Formula & Space group & Case & Method & Result & measured \\
\hline
lithium copper vanadate (LiCuVO4) & Imma & - & LDA & unit cell dimension a 5.586 Å; cell parameter along the b axis 5.645 Å; lattice parameter c 8.517 Å & a = 5.645, b = 5.8, c = 8.747 Å (X-ray diffraction, on the paper's own axes) \\
BaAlGeH & P3m1 & +1% uniaxial strain along [0001] & PBEsol & unit cell dimension a 4.321 Å; lattice parameter c 5.140 Å; crystallographic density Dx 4.753 g/cm³; average nearest-neighbour interatomic distance 2.149 Å; d_min(Ge–first shell) 2.534 Å; longest Ge bond length in the first coordination shell 2.534 Å & unstrained BaAlGeH (P3m1): a = 4.345 Å (powder diffraction) \\
ZrSi2C3 & Pmm2 & - & r2SCAN & unit cell dimension a 3.222 Å; cell parameter along the b axis 9.812 Å; lattice parameter c 4.647 Å & - \\
Ga4Al3InAs6Sb2 & Cm & +1.2% uniaxial strain along [100] & HSE06 & unit cell dimension a 14.49 Å; cell parameter along the b axis 8.240 Å; lattice parameter c 8.273 Å; crystallographic density Dx 4.814 g/cm³; average nearest-neighbour interatomic distance 2.510 Å; d_min(Sb–first shell) 2.590 Å & - \\